First-principles data

Measurements on Cu3NbSe4 (P-43m) find a smallest direct gap of 2.45 eV (powder, optical absorption). According to HSE06, sulvanite Cu3NbSe4 in P-43m has a theoretical E_g^dir of 2.74 eV.
According to HSE06, B2 F7 Rb1 in P2/c has a theoretical E_g^dir of 10.32 eV.
According to HSE06, Hg1 Pb1 S4 Si1 in I-4 has a theoretical E_g^dir of 2.57 eV, a volumetric mass density of 5.60 g cm⁻³ and an E_compound − E_competing phases of 47 meV atom⁻¹.
At the HSE06 level, B2 H1 K1 O4 in P1 shows a theoretical E_g^dir of 6.43 eV, a volumetric mass density of 2.07 g cm⁻³ and an E_compound − E_competing phases of 70 meV atom⁻¹.
According to HSE06, MgHfF6 in R-3 has a theoretical E_g^dir of 10.33 eV.
According to HSE06, SrMg2As2 in I4/mmm has a theoretical E_g^dir of 1.74 eV.
Experiment gives Br6 Cs2 Ge1 Sn1 (alloy, Pm-3m) a band gap of 1.9 eV (diffuse reflectance). At the HSE06 level, Br6 Cs2 Ge1 Sn1 in R3m shows a theoretical E_g^dir of 1.04 eV.
At the HSE06 level, KNaBe₂F₆ (potassium sodium beryllium fluoride) in P-1 shows a theoretical E_g^dir of 8.99 eV.
According to HSE06, Cs3 I1 O3 Th1 in P6₃/m has a theoretical E_g^dir of 2.98 eV.
At the HSE06 level, Cd7 I2 Te6 in P-4m2 shows a theoretical E_g^dir of 1.80 eV.
At the HSE06 level, LiBeF₃ (lithium beryllium fluoride) in R-3 shows a theoretical E_g^dir of 9.83 eV.
Experimentally, CaSe (Fm-3m) has a smallest direct gap of 4.9 eV and a density of 3.82 g/cm³. According to HSE06, rocksalt CaSe has a theoretical E_g^dir of 4.04 eV, a volumetric mass density of 3.76 g cm⁻³ and an E_compound − E_competing phases of -1161 meV atom⁻¹.
According to HSE06, anhydrite-type NaClO₄ has a theoretical E_g^dir of 7.85 eV.
At the HSE06 level, B1 Cs1 Hg1 O3 in P2₁3 shows a theoretical E_g^dir of 1.96 eV, a theoretical energy gap including spin-orbit interaction of 1.78 eV, a volumetric mass density of 5.63 g cm⁻³ and an E_compound − E_competing phases of 60 meV atom⁻¹.
At the HSE06 level, Ga2UO6 in P-31m shows a theoretical E_g^dir of 3.31 eV.
At the HSE06 level, YCl₃ (yttrium chloride) in P6₃/m shows a theoretical E_g^dir of 5.37 eV.